Computed values

C11H10Cu2I2N2S [P-1, No. 2], substitutional O impurity at the N site (ON), 2i, frac. coords. 0.13 0.42 0.38, atomic μ fixed by the host's decomposition phases by r2SCAN+rVV10 with HSE06 band edges (remark: further charges may be stable) => ΔHf (EF = E_VBM + Eg/2) 1.78 eV
NaBe2In3F8 [P-3m1, No. 164] by r2SCAN shifted to the HSE06 gap => ordinary-ray index of refraction at a wavelength of 589 nm 1.89, RI at 589 nm (along c) 1.86
Sc6TcTl2 [P-62m] by r²SCAN => unscreened Drude ħω_p 2.20 eV, smallest principal Drude plasma energy ħω_p 1.27 eV, energy of the lowest plasmon mode 13.11 eV, negative of the ratio of the real to the imaginary part of the permittivity at 633 nm 0.08, solar absorptivity of the opaque material 46 %, light transmittance τv of a 10 nm layer 33 %
LiCaTiF6 [Cc, No. 9] by r2SCAN+U => average Bader charge of Li 0.92 e, average Bader charge of Ca 1.71 e, average Bader charge of Ti 2.20 e, average Bader charge of F -0.81 e
CeCoNiSb2 [P4/nmm, No. 129], at the lattice parameters of CeCoNiAs2 by SOGGA => calculated bandgap 0.00 eV
Li2MnV2S6 [C2/m, No. 12] by r2SCAN with spin–orbit coupling => m_orb(V) for M ∥ b -0.032 Bohr magnetons
C16H20Gd2O20S2 [P-1, No. 2] by r2SCAN+rVV10 shifted to the HSE06 gap => long-wavelength index of refraction 1.71, electronic dielectric constant 2.93, n(589 nm) 1.74, long-wavelength refractive-index anisotropy 0.174, birefringence Δn at 589 nm 0.197, Abbe no. 32
lithium manganese(II) phosphate (LiMnPO4) [Cmcm, No. 63] by r2SCAN+U => modulus of rigidity (G) 53.4 GPa, Young's modulus 139 GPa, Poisson's ratio 0.30, calculated density 3.57 g/cm3, modulus of hydrostatic compression 113 GPa, universal anisotropy factor AU 0.24; vs measured: LiMnPO4 (lithiophilite, Pnma): density 3.5 g/cm³
CrFeP [Pnma, No. 62] by r²SCAN => average Bader charge of Cr 0.97 e, average Bader charge of Fe 0.05 e, average Bader charge of P -1.02 e
CoNiAl2 [P4/mmm, No. 123] by r²SCAN => orbital-resolved DOS at EF for Co 3d (eV⁻¹ per Co atom) 0.40, orbital-resolved DOS at EF for Ni 3d (eV⁻¹ per Ni atom) 0.40, orbital-resolved DOS at EF for Al 3p (eV⁻¹ per Al atom) 0.18
Ba2Cd3Bi4 [Cmce, No. 64] by r2SCAN+rVV10 => mean atomic volume 31.5 Å³ per atom
Rb6AsP [P-6m2, No. 187] by r2SCAN+rVV10 => 3p-projected electron count per P site in the occupied bands 4.7, centroid of the occupied P 3p PDOS (E_VBM = 0) -0.39 eV
RbK5As2 [P3m1, No. 156] by r2SCAN+rVV10 => C11 28.4 GPa, C12 13.1 GPa, C13 5.2 GPa, C33 33.0 GPa, C44 5.4 GPa, C14 0.0 GPa
Ba5Pt2AlO11 [Pnma, No. 62] by r²SCAN => 5p-projected electron count per Ba site in the occupied bands 5.9, mean energy of the filled barium 5p states measured from the Fermi level -11.46 eV, 5d-projected electron count per Pt site in the occupied bands 7.5, mean energy of the filled platinum 5d states measured from the Fermi level -4.25 eV, 3p-projected electron count per Al site in the occupied bands 0.8, mean energy of the filled aluminum 3p states measured from the Fermi level -3.57 eV
rocksalt titanium(IV) carbide, [111] axis strained uniaxially by -1% by PET-MAD-S 1.6 (machine-learned potential) => mean atomic volume 10.2 Å³ per atom; vs measured: unstrained TiC (Fm-3m): volume 10.13 Å³/atom (diffraction)
ScCoP [Pnma] by r²SCAN => calculated density 5.46 g/cm3, formation energy with respect to competing phases -21 meV/atom, E_coh per atom 5.20 eV/atom, DOS at EF 0.30 per eV per atom